formula	symmetry	system	theory	remark	result	lab value
Nb4AlGeC2	P-6m2, no. 187	-	r²SCAN	-	magnitude of the Ge quadrupole coupling constant 71.5 MHz; highest NQR transition frequency for Ge 11.9 MHz; electric field gradient (EFG) Vzz at carbon nuclei -0.03 ×10²¹ V/m²	-
IrS2	Pnma, no. 62	-	r²SCAN	-	square root of the per-axis mean-square displacement (MSD) of Ir at 0 K 0.026 Å; square root of the per-axis mean-square displacement (MSD) of S at 0 K 0.042 Å	-
CaB4S7	Pmn21, no. 31	for T = 300 K	r²SCAN	-	κ_lat (a axis) 1.5 W m⁻¹ K⁻¹; lattice thermal conductivity κl in the b direction 2.8 W m⁻¹ K⁻¹; lattice thermal conductivity along the c axis 3.8 W m⁻¹ K⁻¹	-
In2AlPAs2	I-4m2	(100) surface, 4.2 Å film	HSE	-	valence band maximum below the vacuum level 5.71 eV	-
MgHg2S3	Cc, no. 9	ε_[010] = +1.2%, uniaxial	HSE	-	calculated smallest direct gap 1.603 eV; strain energy per atom 0.583 meV atom⁻¹; σ (uniaxial, tension positive) 0.637 GPa	-
In3TiSn2O6	C2/m, no. 12	-	GGA-PBEsol	-	ΔHf -1.41 eV/atom	-
Y2CoCrO6	P21/c, no. 14	-	HSE	-	calculated minimum direct band gap 3.32 eV	-
L12 CrPt3	Pm-3m, no. 221	(001)-plane biaxial strain: -0.75%	WC	-	electronic density of states near the Fermi level (within about 0.2 eV) 1.220 states/eV per atom; spin polarization ratio near the Fermi energy 57.65 %; maximum spin magnetic moment on a single atom 2.673 μB	unstrained CrPt3 (Pm-3m): ordered moment 2.88 μB (for Cr, polarized neutron diffraction)
P42/mnm MnO2(110) on Pm-3m CsCl(110)	-	-	r2SCAN+rVV10	-	work of separation (WoS) 0.337 J/m2; shortest nearest-neighbor distance across the interface 3.14 Å; interface dipole potential 1.30 eV	-
Hf2In4Ga	P4/mbm, no. 127	neutral Ga vacancy defect (Vac(Ga)), pure-element reservoirs, 28-atom supercell	GGA-PBEsol	-	formation energy E_f 2.41 eV	-
tetragonal ZnSnP2(110)/tetragonal CuInS2(110) interface	-	-	r2SCAN+rVV10	not checked against measurements	VBM of ZnSnP2 relative to CuInS2 -0.14 eV; CBM of ZnSnP2 relative to CuInS2 0.80 eV	-
LuTaC2	R-3m	-	TM	-	electronic density of states near the Fermi level (within about 0.2 eV) 0.158 states/eV per atom; average vF 5.641 10⁵ m/s	-
RhAsO4	I41md, no. 109	p-type conduction	HSE06 + spin-orbit coupling	-	(PF/τ)_max (300 K) 15 ×10¹⁰ W/(m K² s); (PF/τ)_max (600 K) 23 ×10¹⁰ W/(m K² s); (PF/τ)_max (900 K) 26 ×10¹⁰ W/(m K² s)	-
BaCu3Al2	Cmcm, no. 63	-	r²SCAN	-	ρλ along the worst axis 25.7 ×10⁻¹⁶ Ω m²	-
jacobsite (MnFe2O4)	-	-	r2SCAN+U	-	max. atomic moment 3.99 μB; μ_0M_s 0.75 T; E(lowest non-FM order) − E(FM) -170 meV per magnetic atom	ordered moment 4.6 μB (spinel, powder, for Mn, 4.2 K, mean over tetrahedral A site, about 81% Mn, rest Fe, neutron diffraction), saturation magnetisation 0.5 T (spinel, saturation)
LaInOSe2	P4/nmm, no. 129	conduction electrons	r2SCAN + spin-orbit coupling	The undoped crystal's own electrons and holes change the coefficient by 10 μV/K or more up to 10¹⁸ per cm³ at 900 K, and the second set's often at heavier doping and lower temperature too. Those values hang on the gap, and on giving electrons and holes the same relaxation time. r2SCAN usually makes a gap too narrow. HSE06 gives these bands a gap of 1.59 eV	(PF/τ)_max (300 K) 6.2 ×10¹⁰ W/(m K² s); (PF/τ)_max (600 K) 21 ×10¹⁰ W/(m K² s); (PF/τ)_max (900 K) 42 ×10¹⁰ W/(m K² s)	-
UHf2C3 (01-12)	P-3m1, no. 164	-	RPBE	-	E_ads(N) from RPBE -1.20 eV	-
beta-Ga2O3	C2/m	Cl on O's site next to Ge on Ga's site	r²SCAN	-	metastable E(+1/+2) - E_VBM 3.03 eV; metastable E(0/+1) - E_VBM 2.79 eV	-
MnPd4Pt4	I4/mmm, no. 139	-	r²SCAN	-	bulk modulus B0 207 GPa	-
SrCoTaO5	C2/c, no. 15	-	r2SCAN+U	elastically unstable	elastic stiffness C11 148 GPa; elastic stiffness C12 69.7 GPa; elastic stiffness C13 75.3 GPa; elastic stiffness C22 254 GPa; elastic stiffness C23 98.0 GPa; elastic stiffness C33 235 GPa	-
SrCuF6	R-3m, no. 166	-	r²SCAN	-	ρλ along the worst axis 49.4 ×10⁻¹⁶ Ω m²; transport spin polarization Pt 100 %	-
RbCe2Br7	Cmmm, no. 65	-	HSE	-	largest unsigned sphere-projected magnetic moment among cerium sites 0.99 μB	-
Ba3V2O7	I4/mmm, no. 139	-	r2SCAN+U	-	conduction-band effective mass 4.10 m₀	-
Na3Bi2SbSe6	C2/m, no. 12	-	DD-r2SCANH with spin-orbit coupling	-	DD-r2SCANH minimum direct gap minus fundamental gap 0.07 eV	-